Computed values

At the r²SCAN level, n = 3 Ruddlesden–Popper Sr4Ti3O10 shows a calculated band gap of 2.27 eV. Experiment gives Sr4Ti3O10 (I4/mmm) a band gap of 3.39 eV (film, 49.3 nm, in the basal plane, ellipsometry and reflectivity).

According to r²SCAN, AlB2N3 in Imm2 (at 6 GPa) has a lowest optical phonon at the zone centre (negative if imaginary) of 367.5 cm⁻¹, a mean lattice thermal conductivity at 300 K of 169.9 W/(m K) and a mean lattice thermal conductivity at 300 K with a single isotope of each element of 181.4 W/(m K).

According to r2SCAN+rVV10 and r2SCAN, K2Te2 in P-62m has an electron Frohlich coupling of 1.80, an electron polaron binding of 32 meV, an electron polaron mass of 0.45 m_e, a hole Frohlich coupling of 2.44, a hole polaron binding of 42 meV and a hole polaron mass of 1.8 m_e.

At the r2SCAN+D3(BJ)-ATM level, BaPtZnAl2 in I4mm shows a volume of 21.5 Å³/atom.

According to r²SCAN, Ag3Cr3TiS8 in Cm has a shear modulus of 22.2 GPa, a Young's modulus of 59.8 GPa, a Poisson ratio of 0.35, a density of 4.53 g/cm³, a hydrostatic bulk modulus of 62.5 GPa and a universal anisotropy index of 3.7.

According to optB86b-vdW, DyVO4 in I41/amd has a bulk modulus of 140 GPa. In the lab, it shows a bulk modulus of 140 GPa (from the elastic constants).

At the r2SCAN + SOC level, holes in Sr3Zr2O7 in I4/mmm shows a highest power factor over relaxation time (300 K) of 9.6 ×10¹⁰ W/(m K² s), a highest power factor over relaxation time (600 K) of 26 ×10¹⁰ W/(m K² s) and a highest power factor over relaxation time (900 K) of 36 ×10¹⁰ W/(m K² s).

According to HSE06, Mn(SO4)Cl in C2/c has a sizes of the largest moments within atomic spheres (Mn) of 3.39 μB.